Computed values

Pm-3m YPt3(110) on Im-3m Fe(110) by r2SCAN+rVV10 -> work of separation 5.08 J/m², shortest distance across 2.50 Å, contact potential -0.04 eV
NaBaBiZrO6 [F-43m] by r²SCAN -> volume 14.4 Å³ per atom
CaF₅Fe [C2/c, no. 15] by r2SCAN+U -> electron density of states mass 42 m_e, effective density of conduction states at 300 K 6.9e+21 per cm³, distance to the next conduction band of its spin 0.00 eV, hole mass 3.3 m_e, hole density of states mass 13 m_e, effective density of valence states at 300 K 1.2e+21 per cm³
As₂CoSc₂ [P6₃/mmc, no. 194] by r²SCAN -> states at the Fermi level 0.18 per eV per atom
SnO₂ (tin dioxide) [P3₂21, no. 154] by PBEsol (remark: without LO-TO splitting) -> highest zone-center phonon 751 cm⁻¹; vs experiment: SnO2 (rutile (cassiterite), P42/mnm): highest zone-centre phonon 773 cm⁻¹ (Raman)
ZnMn3Al8O16 [P-4m2], (110) surface by r2SCAN+U -> surface energy 1.55 J/m²
Co₂Ge₃Ho₃ [Cmcm, no. 63], (001) slab, HoGe-terminated, with Ho beneath and, on the other side, Ho-terminated, with Co beneath by r²SCAN -> mean surface energy 1.31 J/m², mean tensile surface stress averaged over directions 1.3 N/m
BrClGdH [P3̄m1, no. 164] by r2SCAN+rVV10 -> nearest neighbours (Gd–H) 2.21 Å, nearest neighbours (Gd–Cl) 2.81 Å, nearest neighbours (H–Br) 2.93 Å
As₂HfLa [R3̄m, no. 166] by r²SCAN -> volume 23.9 Å³ per atom
Br₆GeRbTb [P312, no. 149] by r2SCAN+rVV10 -> formation energy -1.58 eV per atom
CrMgO₁₂P₄ [C2/c, no. 15] by r2SCAN+U -> gap slope with pressure -2.7 meV/GPa, computed gap slope with log volume 0.18 eV, computed least direct gap slope with log volume -0.01 eV, log moment slope with log volume 0.02, hydrostatic bulk modulus 64.9 GPa
AlCu₂Hf [P6₃/mmc, no. 194] by r²SCAN -> shear modulus 81.9 GPa, Young's modulus 207 GPa, Poisson ratio 0.26, density 9.23 g/cm³, hydrostatic bulk modulus 146 GPa, universal anisotropy index 0.01
LiMg2Tl [Fm-3m], neutral Li vacancy, Li-rich by r²SCAN -> formation energy 0.03 eV
YPtZn4 [Cmcm] by r²SCAN -> permittivity at 633 nm (ε1) -15, permittivity at 633 nm (ε2) 15
CsI₆PuV [P312, no. 149] by r2SCAN+U -> sizes of spin moments (with spin-orbit coupling, Pu) 4.77 μB, sizes of spin moments (with spin-orbit coupling, V) 2.72 μB, net spin moment (with spin-orbit coupling) 7.86 μB per formula unit
B₂BaO₇Sc₂ [R32, no. 155] by r²SCAN -> mean Bader basin volume (Ba) 25.3 Å³, mean Bader basin volume (Sc) 10.5 Å³, mean Bader basin volume (B) 1.7 Å³, mean Bader basin volume (O) 19.5 Å³